## LiMnRhO4 (Imma)
r²SCAN results
crystallographic density Dx: 5.30 g/cm^3
energy relative to competing phases: -42 meV atom⁻¹
energy of cohesion: 4.85 eV atom⁻¹

## nickel monoaluminide(11-20) surface (R-3m), 8.1 Å thick
PBE results
WF: 4.17 eV
experimental value: NiAl (Pm-3m): work function 4.8 eV (single crystal, (110) face)

## SnOBr2 (Immm)
r²SCAN+rVV10 results
effective hole mass mh* along the direction of largest mass: 3.008 m_0
vertical energy spacing from the valence band edge to the next band below: 0.68 eV
avg. intralayer electron eff. mass: 0.25 m_0

## Li2Pb (I4/mmm)
r²SCAN results
net magnetic moment μ: 0.00 μ_B/atom

## tritellurium dichloride (P2/c)
r²SCAN+D4 results
net magnetic moment μ: 0.00 μ_B/atom

## NbKrIBr4 (P-1)
r²SCAN+rVV10 results
net magnetic moment μ: 0.00 μ_B/atom

## magnesium cyanamide (R-3m)
PBEsol results
crystallographic density Dx: 2.467 g/cm^3
mean nearest-neighbour distance: 1.471 Å
cell parameter a: 3.255 Å
c-axis lattice parameter: 14.15 Å
average of the 6 shortest interatomic distances from the Mg site: 2.192 Å
experimental value: a = 3.273, c = 14.128 Å (powder X-ray diffraction)

## Rb2InSbO3 (R3m)
HSE06 results
theoretical smallest direct band-gap energy Eg,dir: 1.86 eV
crystallographic density Dx: 4.51 g/cm^3

## OsAl (Pm-3m), (210) surface
r²SCAN results
WF: 4.56 eV

## NaScO2 (C2/c)
r²SCAN+rVV10 results
ΔHf: -3.13 eV atom⁻¹

## RbO3Cl (R3m)
r²SCAN results
bulk modulus B0: 22 GPa

## wurtzite boron nitride
HSE06@PBE results
theoretical smallest valence-to-conduction band gap at the same k-point: 9.993 eV
experimental value: BN (hexagonal (layered), P63/mmc): smallest direct gap 6.42 eV (film, 300 K, photocurrent excitation spectroscopy)

## Zr3Nb2GaAl3 (P-3m1)
r²SCAN results
theoretical band gap: 0.00 eV

## Ti7O9 (C2/m)
r²SCAN results
crystallographic density Dx: 4.89 g/cm^3
energy relative to competing phases: 98 meV atom⁻¹
energy of cohesion: 6.58 eV atom⁻¹
density of states at the Fermi level: 0.41 per eV per atom

## TaVC2 (P-3m1)
revPBE results
atomic volume: 10.8 A^3/atom

## TaWMoRu (F-43m)
MACE-MPA-0 (machine-learned potential) results
G_Hill: 94.54 GPa
VRH Young's modulus: 256.1 GPa
elastic tensor component C11: 416.8 GPa
elastic tensor component C12: 232.2 GPa
elastic tensor component C44: 96.04 GPa
isotropic Poisson ratio (VRH): 0.355

## BaMgZnBi2 (P2/m)
r²SCAN results
ΔHf: -0.62 eV atom⁻¹

## B2 CoAl (Pm-3m)
r²SCAN results
remark: doubtful
density of states N(E) averaged over approximately EF ± 0.4 eV: 0.372 states/eV per atom

## TaO2(ClO2) (Cc)
r²SCAN+rVV10 results
atomic volume: 14.1 A^3/atom

## ScNbRhH2 (P4/nmm)
PBEsol with the coupling to phonons results
γ: 9.01 mJ/(mol K²)

## SrMn4Bi5 (P-6m2), transition: Curie
PBE force theorem results
Curie–Weiss temperature from the magnetic force theorem: 597 K
energy width of the spin-wave dispersion within the force-theorem approach: 113 meV
spin-wave stiffness constant (magnetic force theorem): 329 meV Å²

## NiHg (Pm-3m)
r²SCAN results
crystallographic density Dx: 14.31 g/cm^3
energy relative to competing phases: 240 meV atom⁻¹
energy of cohesion: 2.31 eV atom⁻¹
density of states at the Fermi level: 0.58 per eV per atom
experimental value: NiHg (AuCu (L1_0) type, P4/mmm): density 15.4 g/cm³ (X-ray density, X-ray diffraction)

## PbGa2SiS6 (P1)
r²SCAN, of the electrons alone, at long wavelengths results
optical birefringence: 0.118
refractive index: 2.457

## ordered Hf0.5Ti0.5N (R3m)
PET-OMat-S (machine-learned potential) results
elastic tensor component C44: 71.60 GPa
isotropic Poisson ratio (VRH): 0.315
longitudinal sound velocity vl (polycrystalline): 6.148 km s⁻¹
transverse wave speed cT in a polycrystalline solid: 3.197 km s⁻¹
Debye temperature derived from elastic moduli: 447.6 K